Crystal; Symmetry; Theory; Result; expt.
NiSi (nickel monosilicide); No. 129; PBEsol+DMFT; electronic heat capacity coefficient γ 1.432 mJ/(mol K²); NiSi (Pnma): Sommerfeld coefficient 1.73 mJ/(mol K²)
CeCoSb3; No. 57; r2SCAN meta-GGA; "energy above hull 49 meV/atom; cohesive energy 3.86 eV/atom; states at Fermi level 0.57 per eV per atom; unenhanced Sommerfeld coefficient 6.75 mJ/(mol K²); density 7.83 g/cm³; formation energy with spin-orbit coupling -0.591 eV/atom"; -